First-principles data

Compound & Symmetry & System & Functional & V/N [A^3/atom] & observed \\
\hline
NiAs-type magnesium selenide & - & - & r2SCAN+rVV10 & 20.3 & - \\
C$_4$H$_8$AsOPS$_2$ & P-1, no. 2 & - & r2SCAN+rVV10 & 11.2 & - \\
In$_4$AsSb$_3$ & Amm2, no. 38 & - & MS-PBEl & 33.9 & - \\
Sn$_4$Si$_3$Ge & P3m1, no. 156 & under biaxial strain of +1.5% in the (0001) plane & DFT-HSE06 & 28.0 & - \\
CuCa & P2$_1$/m, no. 11 & - & DFT-r2SCAN & 23.6 & - \\
Sn$_4$Ga$_2$In$_2$Ba$_5$Br$_2$ & R-3m, no. 166 & - & r2SCAN+rVV10 & 33.7 & - \\
MoW$_2$TaP$_4$ & Amm2, no. 38 & - & optB88-vdW & 15.1 & - \\
copper(I) tetrabromoaluminate & P-42c, no. 112 & - & r2SCAN+rVV10 & 27.8 & volume 29.04 Å³/atom (293 K, diffraction) \\
arsenic trioxide & Pna2$_1$, no. 33 & - & HSE06+D3 & 15.9 & As2O3 (P21/c): volume 15.41 Å³/atom (diffraction) \\
AuPbNaS$_2$ & P2/c, no. 13 & - & r2SCAN+rVV10 & 24.4 & - \\
MnGeS$_3$ & P-1, no. 2 & - & r2SCAN+rVV10 & 21.0 & - \\
ZnHgSeTe & Pmm2 & - & Stillinger-Weber (force field) & 28.0 & - \\